compound; symmetry; system; experiment; functional; volume [Å³/atom]
orthorhombic zirconium telluride (ZrTe5); Cmcm, No. 63; -; -; r2SCAN; 35.8
monoclinic Ge2TeSe6; C2/m, No. 12; biaxial ε∥ = -0.8%, (010) plane; -; r²SCAN+rVV10; 24.3
CrFe2Pt; I4/mmm; -; -; r2SCAN; 13.3
BiIn2GaS6; P21/m; -; -; PET-OMat-S (machine-learned potential); 24.5
triclinic SnZrNbWS8; P-1, No. 2; -; -; PBEsol; 21.5
hexagonal intermetallic Nb2Co3Al; P6_3/mmc, No. 194; -; -; r²SCAN+rVV10; 12.9
orthorhombic strontium lanthanum silver telluride (SrLaAgTe3); Pnma, No. 62; -; -; r²SCAN+rVV10; 31.7
rhombohedral CuSbTe3; R3m, No. 160; -; -; r²SCAN+D4; 26.4
RbIBr6; R-3m; -; -; r2SCAN; 38.8
hexagonal intermetallic Ni5Cu; P-6m2, No. 187; -; -; EAM (force field); 11.2
orthorhombic NaAuBr4·2H2O; Pnma, No. 62; -; volume 18.96 Å³/atom (293 K, diffraction); r²SCAN+rVV10; 18.0
triclinic intermetallic BaIrGa3; P-1, No. 2; -; -; r2SCAN; 24.1